Calculated properties

crystal, symmetry, case, functional, remark, result, measured
HfRu2Cu, P4/mmm, at 4 GPa, rMGGAC, "doubtful: the run may have ended in a false, metastable or unconverged electronic or spin state", DOS within ~0.2 eV of E_F 0.987 states/eV per atom; avg. Fermi velocity v_F 3.783 10⁵ m/s, -
Y6Rh2AuTe3, C2/m, -, r2SCAN+rVV10, -, "unscreened plasma frequency 2.78 eV; v_F,rms 4.05 ×10⁵ m/s; resistivity–mean free path product (ρλ) 28.7 ×10⁻¹⁶ Ω m²; minimum plasma frequency 2.51 eV; highest plasma frequency ω_p in any direction 3.14 eV; product of resistivity and electron mean free path along the most favourable axis 24.3 ×10⁻¹⁶ Ω m²", -
Ag2AsPSe4, P1, -, r2SCAN+rVV10 and r2SCAN, -, "maximum longitudinal piezoelectric modulus e 0.27 C/m2; magnitude of the hydrostatic piezoelectric coefficient d_h 9.4 pC/N; max. coupling kt² 2.5 %; maximum squared thickness-shear coupling factor 3.2 %; maximum e_31,f 0.21 C/m2; maximum thin-film energy harvesting figure of merit 0.58 GPa", -
Ba2SrIn2As4, C2/m, electron carriers, r2SCAN + SOC, "The undoped crystal's own electrons and holes change the coefficient by 10 μV/K or more up to 10¹⁸ per cm³ at 600 K and up to 10¹⁹ at 900 K, and the second set's often at heavier doping and lower temperature too. Those values hang on the gap, and on giving electrons and holes the same relaxation time. r2SCAN usually makes a gap too narrow. HSE06 gives these bands a gap of 0.73 eV", maximum S²σ/τ at 300 K for abs(S) ≥ 100 μV/K 9.5 ×10¹⁰ W/(m K² s), -
Zr8Ga2BC, P422, -, DFT-LDA, -, DOS within ~0.4 eV of E_F 0.941 states/eV per atom; excess enthalpy over a mechanical mixture of P4/mcc Zr4GaB and P4/mcc Zr4GaC 2.525 meV per atom, -
MgHg2Se3, Imm2, "lithium on the mercury site (LiHg), under the most favorable growth conditions for the defect", r2SCAN+rVV10 with HSE06 band edges, -, formation energy for E_F in the middle of the band gap 0.40 eV, -
ScMg5Rh6, Cmmm, -, r2SCAN meta-GGA, -, Im ε_inter at ħω = 0.5 eV 52; Im ε_inter at ħω = 0.75 eV 33; Im ε_inter at ħω = 1 eV 19; Im ε_inter at ħω = 1.25 eV 11; Im ε_inter at ħω = 1.5 eV 9.1; Im ε_inter at ħω = 2 eV 14, -
LaPtSi, I41md, -, r2SCAN meta-GGA, -, wavelength of the dip in reflectivity 460 nm; dip reflectivity R_dip 35 %, -
Li2BeSiO4, Pc, -, r2SCAN meta-GGA, -, conduction-band effective mass at 5° from the a axis 0.57 m_e; b-axis electron effective mass 0.58 m_e; m_e* at 5° from the ab-plane normal 0.59 m_e, -
ordered Ga0.875Al0.125P, F-43m, "aluminum-on-gallium antisite (AlGa), 24g position, fractional coordinates 0.0, 0.25, 0.25, growth environment where the defect forms most readily", r2SCAN with HSE06 band edges, -, formation energy at the VBM for charge state 0 0.00 eV, -
indium monosulfide, Pnnm, "sulfur vacancy (VS), under the most favorable growth conditions for the defect", r2SCAN with HSE06 band edges, -, formation energy for E_F in the middle of the band gap 1.09 eV, -
ScAgSe2, R3m, "uniaxially strained by +3% along [0001], zero transverse strain", r2SCAN+D3(BJ)-ATM, -, "relative permittivity ε_r (electronic contribution, averaged over directions) 8.299; mean long-wavelength refractive index 2.881", -
TiSi2Se6, P-31m, -, HSE06 hybrid DFT, -, lowest optical phonon frequency at Γ (imaginary shown as negative) 83.13 cm⁻¹, -
SbAsO4 (2L), -, -, r2SCAN+rVV10, this method failed a lab check: normal stiffness, out-of-plane interlayer force constant per unit area 101.6 GPa/nm, -
BaCu2BP, I4mm, on the lattice of BaIr2BP, DFT (PBEsol), -, basal-plane ρ_e-ph at 300 K 46.42 μΩ-cm; phonon-limited electrical resistivity ρ_c at 300 K 132.5 μΩ-cm; λ_e-ph 0.776; electron mean free path λ (300 K) 2.972 nm, -
cerium scandate, Pnma, -, r2SCAN+U, without LO-TO splitting, highest phonon wavenumber at q = 0 (without LO–TO splitting) 660 cm⁻¹, -
TiPdGe, F-43m, -, DFT (PBEsol), -, formation energy from the elements -0.7 eV/atom, -
rubidium hydroxide, Cmc21, -, r2SCAN meta-GGA, -, α_e 3.64; polaron binding energy E_pol (electron) 137 meV; e⁻ polaron eff. mass 0.93 m_e; hole Fröhlich coupling constant 10.6; mean polar LO phonon energy 36 meV, -
Ca2Mg3In, R-3m, -, r2SCAN meta-GGA, -, free-carrier plasma energy without interband screening 4.85 eV; lowest bare plasma energy over all polarisations 4.46 eV; energy of the lowest-lying plasmon 10.65 eV; negative of the ratio of the real to the imaginary part of the permittivity at 633 nm 1.3; percentage of solar radiation absorbed by an opaque slab 26 %; visible light transmission (VLT) through a 10 nm film 42 %, -
NiAu2Bi4, R-3m, -, r2SCAN+rVV10, -, density of states at the Fermi level 0.52 per eV per atom, -
Hf5Mn4Fe, P4/mmm, -, r2SCAN meta-GGA, -, Mn spin moment magnitude (with SOC) 3.02 Bohr magnetons; Fe spin moment magnitude (with SOC) 1.29 Bohr magnetons, -
LaGdSiO5, P21/c, -, "PBEsol, at the excited state's structure", -, depth of the Ce³⁺ 5d level below the conduction band minimum 0.67 eV, -
HoAu3, Pmmn, -, r2SCAN+D4, -, a 4.976 Å; b 6.090 Å; c 5.086 Å, "a = 4.966, b = 6.06, c = 5.086 Å (diffraction, on the paper's own axes)"
tetragonal BaTe2 (100) with a hexagonal BN (0001) overlayer, -, -, r2SCAN+rVV10 with HSE06 band edges, -, valence-band offset (film minus the substrate) -2.41 eV; conduction-band offset (film minus the substrate) 2.03 eV, -